Cs₂NaVCl₆ (Fm-3m) | r²SCAN+U+rVV10 | calculated band gap: 1.5 eV [experimental value: band gap = 2.64 eV (optical absorption)]